DFT results

| Compound | Space group | System | experimental value | Theory | Remark | Result |
|---|---|---|---|---|---|---|
| GaAs | - | vacancy-assisted diffusion of substitutional B on Ga sites, -3 charge state | - | HSE06 | this method missed its lab check | migration barrier (in all three dimensions) 3.13 eV |
| cubic Ga4Cu4Ca3 | I-43m | - | - | r2SCAN | - | states at the Fermi level per eV per atom of its element (Ca 3d) 0.51; states at the Fermi level per eV per atom of its element (Cu 3d) 0.15; states at the Fermi level per eV per atom of its element (Ga 4s) 0.034; states at the Fermi level per eV per atom of its element (Ga 4p) 0.66 |
| rhombohedral Ag2Sr3 | R-3 | Ba_Sr center (14-fold site), 11.1% Ba doping | - | r2SCAN | - | lattice constant a 10.01 Å; lattice constant c 18.72 Å; mean distance from the doped site to its 14 nearest neighbours 3.754 Å; change in volume per atom 0.918 % |
| Ni6O7 | P-1 | - | - | r2SCAN+U | - | shear modulus 85 GPa; Young's modulus 220 GPa |
| spinel Fe2MgO4 | - | - | Fe2MgO4 (alloy, Fd-3m): shear modulus 80.1 GPa (ultrasonics at 300 MPa) | r2SCAN+U | - | shear modulus 74 GPa; Young's modulus 194 GPa |
| cubic HfO2(110) covered by cubic NbRuSb(110) | - | - | - | r2SCAN+rVV10 | - | work of separation 1.97 J/m²; shortest distance across 1.96 Å; interface dipole 1.37 eV |
| P42/mnm RuIn3(100) on P42/nmc HfO2(001), fit 2 | - | - | - | r2SCAN+rVV10 | - | work of separation 0.740 J/m²; shortest distance across 2.25 Å; interface dipole 0.200 eV |
| orthorhombic YSi | Pnma | - | - | r2SCAN | - | states at the Fermi level 0.45 per eV per atom |
| rhombohedral NbLiO2 | R3m | - | - | r2SCAN | - | band gap's slope at 300 K (by thermal expansion) -0.03 meV/K; band gap's zero point shift (by thermal expansion) -8 meV; band gap's shift at 300 K (by thermal expansion) -12 meV |
| monoclinic ZnGaInO4 | P2/m | Li_Zn–Al_Zn, chemically ordered alloy | - | HSE06 | - | binding energy (positive if they attract) (Al_Zn(+1) + Li_Zn(0) → Al_Zn–Li_Zn(+1)) 0.09 eV; binding energy (positive if they attract) (Al_Zn(+1) + Li_Zn(-1) → Al_Zn–Li_Zn(0)) 0.47 eV |
| Cd2Hg2ZnTe5 | R3m | - | - | HSEsol | - | calculated band gap 0.7 eV |
| Eu3AlVS7 | P63 | - | - | r2SCAN | - | electrons per atom (filled shells, S 3p) 4.7; band centre from the Fermi level (filled shells, S 3p) -2.49 eV |
| P41212 SiO2(100) on Pbam PbZrO3(100) | - | - | - | r2SCAN+rVV10 | - | shortest distance across 1.59 Å |
| monoclinic PuRb2Se3 | C2/m | - | - | r2SCAN+rVV10 shifted to the HSE06 gap | - | refractive index at 589 nm (at 8° from a) 1.96; refractive index at 589 nm (nearly perpendicular to the ab plane) 2.36; refractive index at 589 nm (along b) 2.58 |
| tetragonal Au5TiSc4 | P4/mmm | - | - | r2SCAN | - | interband ε2 (3 eV) 7.0; interband ε2 (5 eV) 7.5 |
| orthorhombic Sn2In2CsCl7 | Imm2 | - | - | r2SCAN + SOC | - | valence spin splitting 13 meV; conduction spin splitting 190 meV |
| tetragonal Sr5Ba4 | I4/mmm | - | - | r2SCAN | - | magnetic moment 0.0 μB/atom |
| tetragonal NaCu2CmF8 | I422 | - | - | r2SCAN+U | - | mean Bader charge (Na) 0.92 e; mean Bader charge (Cu) 1.41 e; mean Bader charge (Cm) 2.36 e; mean Bader charge (F) -0.76 e |
| K2VO(SeO4)2 | Cc | - | - | r2SCAN | - | magnetic moment 0.0 μB/atom |
| Na5Li3Br8 | R-3m | - | - | r2SCAN | - | electron effective mass 0.35 m_e |
| tetragonal Bi2PtLa | P4/nmm | - | - | HSE06 | - | volume 27 Å³/atom |
| Li2FeI4 | P-42m | - | - | r2SCAN+U+rVV10 | - | energy above hull 30 meV/atom; density 3.97 g/cm³; formation energy with spin-orbit coupling -0.919 eV/atom |
| orthorhombic AgAsS | Pnma | temperature: 300 K | - | r2SCAN | - | lattice thermal conductivity within one 100 nm grain (a) 0.50 W/(m K); lattice thermal conductivity within one 100 nm grain (b) 1.4 W/(m K); lattice thermal conductivity within one 100 nm grain (c) 0.60 W/(m K) |
| tetragonal LaOS | I4/mmm | - | - | r2SCAN | - | electrons per atom (filled shells, La 5d) 1.3; band centre from the valence band top (filled shells, La 5d) -3.31 eV; electrons per atom (filled shells, La 4f) 0.2; band centre from the valence band top (filled shells, La 4f) -2.39 eV; electrons per atom (filled shells, O 2p) 4.7; band centre from the valence band top (filled shells, O 2p) -2.89 eV |